DFT results

BaSi2O2N2 (Pbcn, no. 60) was studied in an estimate of Ce³⁺'s light (PBEsol ΔSCF and a learned potential's force constants), where its estimated ΔE_Stokes(Ce³⁺) equals 0.16 eV and its estimated bandwidth of each component of the Ce³⁺ emission doublet at room temperature equals 161 meV.
Within an estimate of Ce³⁺'s light (r²SCAN+U ΔSCF and a learned potential's force constants), the barium magnesium oxide Ba2MgO3 (C2/c, no. 15) is found to have an estimated ΔE_Stokes(Ce³⁺) of 0.49 eV and an estimated bandwidth of each component of the Ce³⁺ emission doublet at room temperature of 279 meV.